According to r²SCAN+rVV10, SnTe2Tl [P-3m1] has a bulk elastic modulus of 37 GPa.
According to hybrid DFT (HSE06), Cu4Te4Zr [I-42m] has a calculated minimum direct band gap of 2.18 eV and a calculated energy gap including spin-orbit interaction of 1.84 eV.
At the DFT (r2SCAN) level, LaSe5Y4 [C2/m] shows a bulk elastic modulus of 81 GPa.
According to r²SCAN+U, Li2O13V6 [C2/m] has a L* of 48, an a* of 5, a CIELAB yellow-blue coordinate b* of 3 and a CIELAB chroma of 6.
According to HSE06 + SOC, negative charge carriers (e⁻) in MoN3Y [P21/m] has an absolute Seebeck coefficient S(T = 600 K) at doping level N = 1e+18 cm⁻³ of -581 μV/K, an absolute Seebeck coefficient S(T = 600 K) at doping level N = 1e+19 cm⁻³ of -384 μV/K, an absolute Seebeck coefficient S(T = 600 K) at doping level N = 1e+20 cm⁻³ of -198 μV/K and an absolute Seebeck coefficient S(T = 600 K) at doping level N = 1e+21 cm⁻³ of -76 μV/K.
At the DFT (r2SCAN) level, Au4Mg3Ta3W2 [P4mm] shows a V/N of 17.3 Å3/atom.
At the DFT (r2SCAN) level, BaBeHSb [P3m1] (on the lattice of SrBeSbH) shows a static ε_r of 12.5.
At the DFT (r2SCAN) level, TaSb2 [C2/m] shows a mass per unit volume of 10.33 g/cm³, a ΔE vs. competing phases of -55 meV per atom, a crystal binding energy relative to isolated atoms of 4.53 eV/atom and an electronic DOS g(E_F) of 0.11 per eV per atom.
According to hybrid DFT (HSE06), BiGaNi2O6 [R3] (-3.6% biaxial strain in the (11-20) plane) has a magnetization M of 0.20 Bohr magnetons per atom.
At the r²SCAN + SOC level, BaPt2P3 [P21/c] shows a hole-band spin splitting of 0.00 meV, a valence-band spin-splitting coefficient α of 0.00 eV Å, a conduction-band spin splitting of 0.00 meV and a spin-splitting coefficient α for conduction electrons of 0.00 eV Å.
At the r²SCAN+rVV10 shifted to the HSE06 gap level, C12H12N2O8U [P-1] shows a static refractive index n(0) of 1.78, an ion-clamped dielectric constant of 3.16, a n at 589 nm of 1.82, a birefringence Δn at long wavelengths of 0.291, a refractive-index anisotropy at 589 nm of 0.329 and a reciprocal dispersive power of 28.
At the r²SCAN with HSE06 band edges level, the point defect Al_Sn in O5Sn2Zn [Cmcm] (in the growth that favours it most) shows a defect formation energy at the valence band maximum (q = +1) of 1.65 eV, a defect formation energy at the valence band maximum (q = 0) of 1.79 eV and a defect formation energy at the valence band maximum (q = -1) of 2.87 eV.
At the DFT (r2SCAN) level, Ir2Se4Zn [Fd-3m] (temperature: 300) shows a lattice contribution to the thermal conductivity at room temperature, maximized over direction (Boltzmann equation, r2SCAN functional) of 17.03 W/m-K, an isotopically pure average lattice thermal conductivity at room temperature (r2SCAN, BTE) of 17.37 W/m-K, a four-phonon scattering fraction for heat-carrying modes at room temperature from the Boltzmann transport equation with r2SCAN of 4.2 %, a mean free path above which phonons carry half of the heat at room temperature (Boltzmann transport, r²SCAN) of 177.9 nm, a lattice thermal conductivity κ_a at room temperature from r2SCAN BTE calculations of 17.03 W/m-K and a r2SCAN lattice thermal conductivity κ_L in the b direction at room temperature from the phonon Boltzmann equation of 17.03 W/m-K.
According to revPBE+D3, Cu2Rb2S4Ti [P42/mcm] has a V/N of 22.1 Å3/atom. As measured, Cu2Rb2S4Ti (P42/mcm) has a volume of 22.95 Å³/atom (153 K, diffraction).
According to r²SCAN+rVV10 with HSE06 band edges, β-BaO2H2 (001)/hexagonal SrAgP (0001) has an E_v(BaO2H2) - E_v(SrAgP) of -4.84 eV and an E_c(BaO2H2) - E_c(SrAgP) of 0.70 eV.
According to DFT (r2SCAN), La6NbNi [P21/m] (remark: the magnetic order is undecided) has a magnetization M of 0.07 Bohr magnetons per atom.